Computed values

* ZnHOF (R3m), started as Cm: G0W0+BSE lowest direct exciton binding energy 0.725 eV, optical gap (lowest bright exciton) 5.466 eV, real part of the complex refractive index at 589 nm with excitonic effects 1.611
* SnCdTl₂Te₄ (I4̄2m): PBE0-1/3+SOC theoretical Eg^dir 1.401 eV
* CrMn2Ni (Fm-3m), +2.4% biaxial strain in the (001) plane: optPBE-vdW (remark: doubtful) lowest zone-center optical phonon frequency (negative if imaginary) 194.4 1/cm
* RuTa₄ (I4/m): r2SCAN ΔHf -0.26 eV per atom
* MnP-type PtGe: r2SCAN transition temperature Tc calculated with μ* set to 0.10 0.27 K, transition temperature Tc calculated with μ* set to 0.16 0.00 K
* ThSiTe (I4/mmm), (001) surface: r2SCAN E_surf 0.19 J m⁻²
* Pd3B2 (R-3c), spin-orbit: if heavy: r2SCAN with the coupling to phonons Sommerfeld constant from r2SCAN with any spin-orbit coupling correction included 2.52 mJ/(mol K²)
* Al₃CuP₂Se₂ (P4̄m2): r2SCAN shear modulus of elasticity 39.3 GPa, Young modulus 102 GPa, ν 0.29, ρ 3.59 g/cm³, K 81.0 GPa, universal elastic anisotropy index 0.56
* PdIrLa₂P₂O₂ (P4̄m2): r2SCAN CIELAB lightness L* 60, colour parameter a* -11, CIELAB b* -4, metric chroma C*ab 11
* NaCl-type SnSe: r2SCAN+rVV10 shear modulus of elasticity 32.9 GPa, Young modulus 82.5 GPa, ν 0.25, ρ 6.13 g/cm³, K 56.1 GPa, universal elastic anisotropy index 2.1; vs experiment: SnSe (Pnma): Poisson's ratio 0.37 (ultrasonic pulse echo), density 6.18 g/cm³ (theoretical (fully dense) density), bulk modulus 31 GPa (isothermal); SnSe (α, Pnma): shear modulus 16 GPa, Young's modulus 39 GPa
* MoZrSc₂O₈ (Cmmm): r2SCAN + spin-orbit coupling spin splitting ΔEVB 0.00 meV, valence-band spin-splitting constant 0.00 eV Å, conduction band spin-splitting energy 0.00 meV, spin-splitting parameter α of the conduction band 0.00 eV Å
* La2Te3 (I-42d): r2SCAN+rVV10 nearest-neighbour La–Te distance 3.22 Å